monoclinic CaH2P2O7 (No. 15) was studied in DFT-r2SCAN (remark: without LO-TO splitting), where its highest optical phonon frequency at Γ equals 2832 1/cm.

Within DFT-PBEsol, Ba2Zn2SiGa (P-6m2) (remark: without LO-TO splitting) is found to have a highest optical phonon frequency at Γ of 254 1/cm.

D022 TaNi3 (I4/mmm) (+1.2% biaxial strain in the (100) plane) was studied in DFT-PBEsol (remark: without LO-TO splitting), where its highest optical phonon frequency at Γ equals 254 1/cm.

Within DFT (LDA), rhombohedral CaMgSe2 (No. 166) (remark: without LO-TO splitting) is found to have a highest optical phonon frequency at Γ of 291 1/cm.

Within HSE06+D3(BJ), orthorhombic C2H2N2S2 (No. 61) (remark: without LO-TO splitting) is found to have a highest optical phonon frequency at Γ of 3214 1/cm.

Pb2ZnSSe2 (P3m1) was studied in PET-MAD-S 1.6 (machine-learned potential) (remark: without LO-TO splitting), where its highest optical phonon frequency at Γ equals 287 1/cm.

Within DFT-PBEsol, full-Heusler MnCo2Sb (remark: without LO-TO splitting) is found to have a highest optical phonon frequency at Γ of 240 1/cm.

rhombohedral YAuO2 (No. 166) was studied in DFT-r2SCAN (remark: without LO-TO splitting), where its highest optical phonon frequency at Γ equals 658 1/cm.

As measured, unstrained GeBi2Te4 (R-3m) has a highest zone-centre phonon of 159.8 cm⁻¹ (single crystal, 4 K, Raman scattering). rhombohedral GeBi2Te4 (No. 166) (under uniaxial strain of +0.75% in the [1-100] direction) was studied in r2SCAN+rVV10 (remark: without LO-TO splitting), where its highest optical phonon frequency at Γ equals 152 1/cm.

Experiment gives LaNbO4 (C2/c) a highest zone-centre phonon of 803 cm⁻¹ (at room temperature, by Raman spectroscopy, on a polycrystal). monoclinic LaNbO4 (biaxial ε∥ = -2%, (010) plane) was studied in DFT-PBEsol (remark: without LO-TO splitting), where its highest optical phonon frequency at Γ equals 794 1/cm.

trigonal Ba2InRuO6 (No. 164) was studied in DFT-r2SCAN (remark: has imaginary modes; without LO-TO splitting), where its highest optical phonon frequency at Γ equals 796 1/cm.

monoclinic C5H6O2 (No. 14) (pressure: 3 GPa) was studied in rVV10 (remark: without LO-TO splitting), where its highest optical phonon frequency at Γ equals 3164 1/cm.

trigonal LuInPbCl6 (No. 149) was studied in SevenNet-0 (machine-learned potential) (remark: without LO-TO splitting), where its highest optical phonon frequency at Γ equals 250 1/cm.

tetragonal ordered InP0.8As0.2 (No. 82) was studied in GFN1-xTB (tight binding) (remark: without LO-TO splitting), where its highest optical phonon frequency at Γ equals 348 1/cm.

Within r2SCAN+rVV10, NiPt2Se6 (C2/m) (remark: without LO-TO splitting) is found to have a highest optical phonon frequency at Γ of 286 1/cm.

Within r2SCAN+rVV10, LiInTe2 (Pmc21) (remark: without LO-TO splitting) is found to have a highest optical phonon frequency at Γ of 340 1/cm.

Within DFT-PBEsol, trigonal CsNa2ScP2O8 (No. 164) (remark: without LO-TO splitting) is found to have a highest optical phonon frequency at Γ of 1154 1/cm.

Experiment gives K2NiF6 (Fm-3m) a highest zone-centre phonon of 658 cm⁻¹ (nu3 Ni-F stretch). cubic K2NiF6 (No. 225) was studied in r2SCAN+U (remark: without LO-TO splitting), where its highest optical phonon frequency at Γ equals 655 1/cm.

trigonal Hg2Zn4SeTe5 (No. 156) was studied in DFT-PBEsol (remark: without LO-TO splitting), where its highest optical phonon frequency at Γ equals 216 1/cm.

trigonal SrMg5P4 (No. 164) was studied in PET-OMat-S+D3(BJ) (machine-learned potential) (remark: without LO-TO splitting), where its highest optical phonon frequency at Γ equals 361 1/cm.

Within PBE0, Mg2Zn3SSe4 (R3m) (remark: without LO-TO splitting) is found to have a highest optical phonon frequency at Γ of 338 1/cm.

CoCu2SiSe4 (I-42m) was studied in DFT-r2SCAN (remark: not the ground state; without LO-TO splitting), where its highest optical phonon frequency at Γ equals 392 1/cm.

monoclinic Rb2Si2O5 (No. 15) was studied in DFT-r2SCAN (remark: has imaginary modes; without LO-TO splitting), where its highest optical phonon frequency at Γ equals 1164 1/cm.

Sr4Ir4AlCdSi2 (I4mm) was studied in PET-OMat-S (machine-learned potential) (remark: without LO-TO splitting), where its highest optical phonon frequency at Γ equals 373 1/cm.

Within DFT-r2SCAN, W2CrSi2C5 (P3m1) (remark: without LO-TO splitting) is found to have a highest optical phonon frequency at Γ of 787 1/cm.

Mg3CoO6 (R-3) was studied in PET-OMat-S (machine-learned potential) (remark: without LO-TO splitting), where its highest optical phonon frequency at Γ equals 615 1/cm.

TiPoO4 (Cmc21) was studied in r2SCANh (remark: without LO-TO splitting), where its highest optical phonon frequency at Γ equals 853 1/cm.

Within DFT-HSE06, VPd2Au (P4/mmm) (+1.5% uniaxial strain along [100], other dimensions held) (remark: without LO-TO splitting) is found to have a highest optical phonon frequency at Γ of 257 1/cm.

Within r2SCAN+U, Ni2MnTi3(PO4)6 (R3) (remark: without LO-TO splitting) is found to have a highest optical phonon frequency at Γ of 1254 1/cm.

Within DFT-r2SCAN, tetragonal TiRh2Sn (No. 139) (remark: without LO-TO splitting) is found to have a highest optical phonon frequency at Γ of 254 1/cm.

Within r2SCAN+rVV10, monoclinic ordered GeS1.5Se0.5 (No. 6) (biaxial ε∥ = +2%, (100) plane) (remark: without LO-TO splitting) is found to have a highest optical phonon frequency at Γ of 365 1/cm.

rhombohedral Zn3BeS4 (No. 160) was studied in DFT-r2SCAN (remark: without LO-TO splitting), where its highest optical phonon frequency at Γ equals 594 1/cm.